Computed values

C7H12O10PbS in P-1 | r²SCAN+rVV10 | bulk modulus K 32 GPa
Pd13Te3 in Fd-3m | r²SCAN | bulk modulus K 148 GPa
MgTe in Fm-3m | r²SCAN+rVV10 | bulk modulus K 52 GPa
rhombohedral TaWVC3 in #146 | GGA-PBEsol | bulk modulus K 333 GPa
orthorhombic Mg5AgIn6 in #71 | r²SCAN | bulk modulus K 51 GPa
monoclinic KAgTeS3 in #14 | r²SCAN+rVV10 | bulk modulus K 21 GPa
tetragonal Cu8O7 in #119 | r²SCAN | bulk modulus K 137 GPa
monoclinic Y5Sc4Mg in #10 | r²SCAN | bulk modulus K 46 GPa
monoclinic CrMo7Br16Cl8 in #8 | r²SCAN+U+rVV10 | bulk modulus K 14 GPa
Y2PdGe in P21/m | r²SCAN | bulk modulus K 86 GPa
rhombohedral Sc2In2GaN5 in #160 | PET-OMat-S (machine-learned potential) | bulk modulus K 175 GPa
monoclinic InGa2S3 in #12 | PET-OMAD-S+D3(BJ) (machine-learned potential) | bulk modulus K 36 GPa
tetragonal RuPb2 in #140 | HSE | bulk modulus K 104 GPa
rhombohedral CaSc3O2N2 in #166 | r²SCAN | bulk modulus K 178 GPa
tetragonal La2Nb2O5S2 in #139 | r²SCAN | bulk modulus K 131 GPa
orthorhombic CrGe2 in #62 | r²SCAN | bulk modulus K 78 GPa
tetragonal Cs2NbCl4I2 in #139 | GGA-PBEsol | bulk modulus K 11 GPa
rhombohedral Y4SeS2 in #166 | r²SCAN | bulk modulus K 77 GPa
Cu8Cr4Ge7O24 in P2/m | r²SCAN+U | bulk modulus K 174 GPa
orthorhombic SmAlO3 in #62 | r²SCANh | bulk modulus K 204 GPa; vs experiment: bulk modulus = 198 GPa (orthorhombic perovskite, Brillouin scattering)
Ti4GeC2Se in P-6m2 | r²SCAN | bulk modulus K 166 GPa
cubic VRu7 in #225 | GGA-PBEsol | bulk modulus K 325 GPa
monoclinic Ta2RhSe6 in #12 | r²SCAN+rVV10 | bulk modulus K 39 GPa
Zr3Tc2In in P4/mmm | r²SCAN | bulk modulus K 140 GPa
monoclinic Y4MnCoSi4 in #11 | r²SCAN | bulk modulus K 94 GPa
tetragonal VMnFeGa in #93 | GGA-PBEsol | bulk modulus K 233 GPa
monoclinic Zr3CN2 in #8 | PET-OMAD-S (machine-learned potential) | bulk modulus K 207 GPa
SrZnSi2O6 in R-3 | GGA-PBEsol | bulk modulus K 131 GPa
C10H12N2O7 in P1 | r²SCAN+rVV10 | bulk modulus K 21 GPa
cubic YbAu in #221 | r²SCAN | bulk modulus K 74 GPa
tetragonal FeCu in #123 | r²SCAN | bulk modulus K 163 GPa
orthorhombic NbNiMo4 in #65 | GGA-PBEsol | bulk modulus K 238 GPa